First-principles data

crystal	symmetry	case	theory	remark	result	experiment
RbYP2O7	P21/c	-	DFT-r2SCAN	-	electron density of states mass 0.54 m_e; effective density of conduction states at 300 K 1e+19 per cm³; distance to the next conduction band 0.91 eV; hole mass 9.2 m_e; hole density of states mass 7.3 m_e; effective density of valence states at 300 K 4.9e+20 per cm³	-
Ba3Mn2S7	I4/mmm, tetragonal	at 300 K	DFT-r2SCAN	-	median speed (heat carriers along the best direction) 1.5 km/s; median lifetime (heat carriers along the best direction) 2.3 ps	-
Ho4RhIn	F-43m, cubic	-	DFT-r2SCAN	-	interband ε2 (0.5 eV) 84; interband ε2 (0.75 eV) 47; interband ε2 (1 eV) 39; interband ε2 (1.25 eV) 33; interband ε2 (1.5 eV) 24; interband ε2 (2 eV) 14	-
Sc2FeAl	P4/mmm, tetragonal	-	r2SCAN + SOC	-	orbital moments (spins along c, Sc) -0.002 μB; orbital moments (spins along a, Sc) -0.002 μB	-
Ba4Fe2WMoO12	C2, monoclinic	-	r2SCAN+U	-	largest spin moment within a sphere 3.48 μB; best other order less best altermagnet -7.8 meV per magnetic atom	-
MoP	P-6m2	-2% biaxial strain in the (11-20) plane	DFT-r2SCAN	-	volume 14.1 Å³/atom	unstrained MoP (P-6m2): volume 14.35 Å³/atom (diffraction)
BaSr3Ga4In4	Pm	-	DFT-HSE06	-	formation energy -0.50 eV/atom	-
LaCuNb2O7Cl	Pbam, orthorhombic	-	r2SCAN+U	-	magnetisation 0.066 T	-
Bi3B5O12	Pnma	B vacancy, site 8d at 0.13 0.6 0.23, in the growth that favours it most	r2SCAN+rVV10 with HSE06 band edges	-	formation energy with Fermi level in mid gap 0.62 eV	-
LiBeSb	P63mc, hexagonal	(10-10) face, half a plane of Li termination above BeSb	DFT-r2SCAN	-	outer atoms move out from slab middle (Li) -0.31 Å	-
In3SbTe2	Immm, orthorhombic	-	DFT-HSE06	-	computed band gap with spin-orbit coupling 0.00 eV	-
Ag2HgSnSe3Te	Cm, monoclinic	-	DFT-HSE06	-	computed band gap 0.38 eV	-
CeSn3	Pm-3m, cubic	-	rVV10	-	volume 27.3 Å³/atom	volume 26.14 Å³/atom (diffraction)
CaIr2O5	P42/mnm, tetragonal	-	DFT-r2SCAN	-	largest atomic moment 0.40 μB; magnetisation 0.22 T; size of the spin polarisation at Fermi level 35 %; lead of parallel spins over the best other order 4 meV per magnetic atom	-
FeB-type LaCu	-	-	DFT-r2SCAN	-	electron phonon coupling lambda 0.46; three lowest branches share of lambda 30 %; superconducting temperature 0.37 K; superconducting temperature anisotropic 0.41 K; superconducting temperature by McMillan's formula 0.43 K; superconducting temperature by Allen and Dynes formula 0.44 K	-
Sm2ZnAl	P4/mmm	on the lattice of Sm2ZnIn	DFT-PBEsol	-	lowest optical phonon at the zone centre (negative if imaginary) 74.79 cm⁻¹	-
K3Bi5Cu2S10	Pnnm, orthorhombic	-	r2SCAN+rVV10	-	elastic constant (C44) 17.0 GPa; elastic constant (C55) 28.8 GPa; elastic constant (C66) 17.5 GPa	-
TlCo3O6	C2/m	-	r2SCAN+U	-	shear modulus 69 GPa; Young's modulus 177 GPa	-
TiCuB	Cmcm	-2.25% biaxial strain in the (001) plane, other dimensions held	DFT-HSE06	-	density of states within about 0.2 eV of the Fermi level 0.260 states/eV per atom; energy relative to the unstrained cell 15.84 meV/atom; mean in-plane stress, positive in tension -10.96 GPa	-
SbO(AsO4)	P212121, orthorhombic	-	r2SCAN+D4	-	density 4.67 g/cm³; energy above competing phases -61 meV/atom	-
Fe3O2F4	C2, monoclinic	-	r2SCAN+U shifted to the HSE06 gap	-	computed onset above band gap 0.00 eV; onset of direct absorption at 10 per μm 1.34 eV; direct absorption at 589 nm 0.089 per μm; efficiency of an ideal solar cell 0.5 μm thick by direct absorption 11.7 %	-
LiCe5S8	I-4, tetragonal	-	DFT-r2SCAN	-	magnetisation 0.18 T	-
Sr4Rh2HfO9	P321, trigonal	-	r2SCAN shifted to the HSE06 gap	-	onset of direct absorption at 1 per μm 3.92 eV; computed onset above band gap 0.07 eV; onset of direct absorption at 10 per μm 4.18 eV; direct absorption at 589 nm 0.00 per μm; efficiency of an ideal solar cell 0.5 μm thick by direct absorption 0.1 %	-
Mg2Al2S3Te2	P-3m1, trigonal	free-standing 2D crystal, 2 layers	r2SCAN+D3(BJ)	-	cleavage energy 0.27 J/m2	-
KAlW2O8	P-3m1, trigonal	-	DFT-r2SCAN	-	electrons per atom (filled shells, K 3p) 6.0; band centre from the valence band top (filled shells, K 3p) -10.78 eV; electrons per atom (filled shells, Al 3p) 0.6; band centre from the valence band top (filled shells, Al 3p) -4.53 eV; electrons per atom (filled shells, W 5d) 3.2; band centre from the valence band top (filled shells, W 5d) -3.57 eV	-
Bi4Ta2O11	P-1, triclinic	Sn_Bi, site 2i at 0.07 0.05 0.32, in the growth that favours it most	r2SCAN with HSE06 band edges	-	formation energy with Fermi level at valence band top (charge 0) 1.98 eV; formation energy with Fermi level at valence band top (charge -1) 3.35 eV	-
Ho2ScIn3Te6	C2/m, monoclinic	-	DFT-HSE06	4f levels left out	computed band gap 0.00 eV	-
CrVZrN3	P3m1, trigonal	+1.5% biaxial strain in the (0001) plane	DFT-PBEsol	-	density of states within about 0.2 eV of the Fermi level 0.489 states/eV per atom; spin polarisation near the Fermi level -4.50 %; largest spin moment on one atom 2.262 μB; magnetocrystalline anisotropy (positive for an easy axis) 0.006 meV/atom; magnetocrystalline anisotropy per volume (positive for an easy axis) 0.095 MJ/m³; orbital moment of the most magnetic element -0.024 μB	-
monoclinic Ga2O3	-	wavelength: 589	DFT-HSE06	-	refractive index at 589 nm on HSE06's bands 1.86; birefringence at 589 nm on HSE06's bands 0.023	-
WO2Br2	Cc	-	r2SCAN+rVV10	-	electron mass within layers 0.41 m_e; electron density of states mass 1.8 m_e; effective density of conduction states at 300 K 5.8e+19 per cm³; distance to the next conduction band 0.23 eV; hole mass 1.2 m_e; hole mass within layers 1.1 m_e	-
rutile SnO2	P42/mnm	Al on Sn's site next to Zn on Sn's site	DFT-r2SCAN	the host may rearrange around Al_Sn–Zn_Sn(0)	binding energy (positive if they attract) (Al_Sn(0) + Zn_Sn(0) → Al_Sn–Zn_Sn(0)) 0.37 eV	-
Mg5Pd6P	Cmmm, orthorhombic	-	DFT-r2SCAN	-	resistivity times mean free path along worst axis 14.3 ×10⁻¹⁶ Ω m²	-